DFT results

With DFT-PBEsol, we obtain for the (100) surface of Y$_{12}$Ni$_{6}$Pb (Im$\bar{3}$, No. 204) (spin-restricted) a work function of 3.1 eV.
With DFT (r2SCAN), we obtain for Ag$_{3}$Cl$_{3}$F$_{2}$ (Cm, No. 8) a magnetic moment of 0.0 μB/atom.
Calculations on SrNiPuO$_{6}$ (C2/c, No. 15) with r2SCAN+U yield an electrons per atom (filled shells, O 2p) of 4.7 and a band centre from the valence band top (filled shells, O 2p) of -2.46 eV.
With an estimate of Ce³⁺'s light (PBEsol ΔSCF and a learned potential's force constants), we obtain for BaMg$_{2}$GaAlN$_{4}$ (P2/m, No. 10) an estimated Stokes shift of Ce³⁺ of 0.09 eV and an estimated width of each of Ce³⁺'s two emission bands at 300 K of 131 meV.
Calculations on amorphous tantalum pentoxide with r2SCAN with HSE06's shift (remark: a learned potential made the glass) yield a theoretical Tauc gap of 4.64 eV and a refractive index at 633 nm of 2.158.
With HSE12s+SOC, we obtain for LuCuSn (P6$_{3}$/mmc, No. 194) a density of states within about 0.2 eV of the Fermi level of 0.227 states/eV per atom.
Calculations on a Mg interstitial in Na$_{6}$MgS$_{4}$ (P6$_{3}$mc, No. 186) (under the most favorable growth conditions for the defect) with r2SCAN with HSE06 band edges (remark: further charges may be stable) yield a formation energy with Fermi level at valence band top (charge +2) of -4.29 eV, a formation energy with Fermi level at valence band top (charge +1) of -0.88 eV and a formation energy with Fermi level at valence band top (charge 0) of 2.34 eV.
With PBEsol+DMFT, we obtain for Ag$_{2}$Mn$_{2}$TiSe$_{6}$ (P$\bar{3}$1m, No. 162) a largest lasting moment of a d shell in the paramagnet of 3.802 μB and a largest instantaneous moment of a d shell of 3.944 μB.
Calculations on 2H-MoTe$_{2}$ (P6$_{3}$/mmc, No. 194) (calculated at 300 K) with r2SCAN+rVV10 yield a median speed (heat carriers along the worst direction) of 0.99 km/s and a median lifetime (heat carriers along the worst direction) of 93 ps.
Calculations on CaCuSiGe$_{2}$ (I4mm, No. 107) with PET-OMat-S (machine-learned potential) yield a lowest optical phonon at the zone centre (negative if imaginary) of 105.3 cm⁻¹.
Calculations on LiMg$_{2}$Ir (Fm$\bar{3}$m, No. 225) with DFT (r2SCAN) yield a unscreened plasma energy of free electrons of 5.73 eV, a lowest plasmon of 5.84 eV, a plasmonic quality −ε1/ε2 at 633 nm of 0.63, a sunlight absorbed by an opaque piece of 33 %, a daylight through a 10 nm film of 27 % and a mean interband ε2 from 800 to 2500 nm of 30.
Calculations on V$_{3}$PtC (Pm$\bar{3}$m, No. 221) with DFT (r2SCAN) yield a reflectance (450 nm) of 56 %, a reflectance (550 nm) of 52 %, a reflectance (633 nm) of 58 % and a reflectance (650 nm) of 59 %.
Calculations on K$_{3}$SiTe$_{3}$ (C2/m, No. 12) with r2SCAN+rVV10 and r2SCAN yield a mean longitudinal polar phonon of 17 meV.
Calculations on BaSc$_{2}$Te$_{4}$ (Pnma, No. 62) with r2SCAN+rVV10 yield an electron density of states mass of 0.65 m_e, an effective density of conduction states at 300 K of 1.3e+19 per cm³, a distance to the next conduction band of 0.14 eV, a hole mass of 0.45 m_e, a hole density of states mass of 0.66 m_e and an effective density of valence states at 300 K of 1.3e+19 per cm³.
With r2SCAN+rVV10, we obtain for Y$_{3}$AsSe$_{6}$ (Cmc2$_{1}$, No. 36) a volume of 26 Å³/atom.
Calculations on the (110) surface of CuMnTeO$_{6}$ (P4$_{2}$nm, No. 102) (terminated by 3 O over Cu$_{2}$Mn$_{2}$Te$_{2}$O$_{6}$) with DFT (r2SCAN) yield a work function of 6.8 eV.